AlCrTiO6 in P42nm | HSE06 | calculated VBM–CBM gap: 0.95 eV
CaMg5S6 in C2/m | HSE06 | calculated VBM–CBM gap: 4.13 eV
calcite-type InBO3 | HSE06 | calculated VBM–CBM gap: 4.70 eV; vs expt.: band gap = 5.4 eV (powder)
La5InSe4 in I4/m, -1% axial strain in the [110] direction | r2SCAN | calculated VBM–CBM gap: 0.00 eV